Calculations on W5Ti3 (R32) (with the lattice vectors of W5Mo3) with PBE yield a density of electronic states g(E) within roughly 0.2 eV on either side of the Fermi level of 1.123 states/eV per atom.
With DD-r²SCANH with spin-orbit coupling, we obtain for Cs2AgPbCl5 (Ima2) a theoretical band gap of 3.9 eV.
Calculations on Lu2ScHf6 (C2/m) with r2SCAN yield a magnetic moment per atom of 0.0 Bohr magnetons per atom.
Calculations on Cr8NiZn (P4mm) with PBE yield a magnetic moment per atom of 0.0 Bohr magnetons per atom.
With r2SCAN, we obtain for Li3AlTiO5 (Pna21) a calculated density of 2.75 g cm⁻³, an energy relative to the most stable decomposition products of 47 meV/atom and an E_coh of 5.58 eV/atom.
With LAK, we obtain for Zr2VCN2 (P-3m1) (remark: doubtful) a density of electronic states g(E) within roughly 0.2 eV on either side of the Fermi level of 0.434 states/eV per atom.
With RPBE, we obtain for InAlP2 (P3m1) a lowest q = 0 optical phonon frequency ν_opt (minus sign if imaginary) of 79.17 cm^-1.
With PBE, we obtain for FeCoSi (P-3m1) a magnetic moment per atom of 1.0 Bohr magnetons per atom.
Calculations on BaMn(TeO3)2 (R-3) (start: r²SCAN) with G0W0@r²SCAN yield a r2SCAN+G0W0 band gap of 4.16 eV, a smallest direct QP gap between same-spin bands from single-shot GW on r2SCAN of 4.25 eV, a CBM spin splitting (G0W0, r²SCAN starting point) of 0.00 eV and a valence band edge spin splitting (G0W0 on r2SCAN) of 0.00 eV.
With PBEsol, we obtain for InAl2As2Sb (I-4m2) an orientationally averaged effective hole mass (harmonic average) of 0.128 m_e, a G_H of 31.14 GPa, a polycrystalline Young's modulus (Hill) of 79.58 GPa, an elastic stiffness constant C11 of 107.8 GPa and an elastic stiffness constant C12 of 26.01 GPa.
Calculations on Ti2CuAl (I4/mmm) with PBEsol yield a density of electronic states g(E) within roughly 0.2 eV on either side of the Fermi level of 1.166 states/eV per atom, a mean magnitude of the group velocity on the Fermi surface of 3.220 10⁵ m/s, an elastic stiffness constant C11 of 165.2 GPa, an elastic stiffness constant C12 of 96.24 GPa, an elastic stiffness constant C13 of 117.1 GPa and an elastic stiffness constant C33 of 178.8 GPa.
Calculations on rock-salt CaSe (Fm-3m) with GLLB-SC yield a m_e* of 0.40 m_e.
With r2SCAN, we obtain for Ta3Cl7 (Cmce) a calculated density of 5.55 g cm⁻³, an energy relative to the most stable decomposition products of 12 meV/atom and an E_coh of 4.80 eV/atom.
With linear response in PBEsol, we obtain for La2Ga2I (P63/mmc) an electron-phonon coupling constant λ of 0.26.
Calculations on niobium iron antimonide half-Heusler with GW (G0W0@PBE) yield a theoretical band gap of 0.5 eV. Measurements on it find a band gap of 0.41 eV (room-temperature FTIR reflectance).
Calculations on shandite-type Ni3Tl2S2 with PBEsol yield a magnetic moment per atom of 0.0 Bohr magnetons per atom.
Calculations on NaNi2O4 (P2_1/m) with PBEsol+DMFT at 600 K yield a relative DMFT spectral weight of the magnetic ions at the poorer gap edge (taken as 0 for no gap or a gap set by a wide band) of 17 %.
With PBE, we obtain for TaSiC2 (P3m1) a ΔE_f of 0.1 eV/atom.
Calculations on Fe2GaAl (Fm-3m) with PBEsol yield a ΔE_f of -0.2 eV/atom.
With full matrix elements in PBEsol, on HSE06's bands, we obtain for NaNbS2 (P6_3/mmc) (carriers: electrons) an electron mobility calculated with full electron–phonon matrix elements of 130 cm² V⁻¹ s⁻¹.
With r²SCAN+rVV10, we obtain for Hf2Al (I4/mcm) a theoretical band gap of 0.0 eV.
With vdW-DF-cx, we obtain for HfV2NbN4 (P-6m2) an average volume per atom of 10 Å³ per atom.
Calculations on PrRh2Hg2Tl5 (Amm2) with r²SCAN+rVV10 yield a ΔE_f of -0.1 eV/atom.
With Boltzmann equation in PET-MAD, on a structure that the potential relaxed and DFT didn't, we obtain for KAgO (I4/mmm) (temperature: 300) a direction-averaged lattice thermal conductivity at 300 K from the phonon BTE with a machine-learning interatomic potential of 2.48 W/mK, a lattice thermal conductivity along the most conductive direction at 300 K from the Boltzmann transport equation with a machine-learned potential of 2.64 W/mK, a κ_L along the lowest-κ direction at 300 K (MLIP, BTE) of 2.15 W/mK, a ratio of maximum to minimum directional lattice thermal conductivity at 300 K from the Boltzmann transport equation with a machine learning interatomic potential of 1.23, a direction-averaged LTC in the isotopically pure limit at 300 K (MLP-based phonon BTE) of 2.49 W/mK and an average phonon broadening relative to mode frequency at 300 K from the BTE with a machine-learning force field of 2.4 %.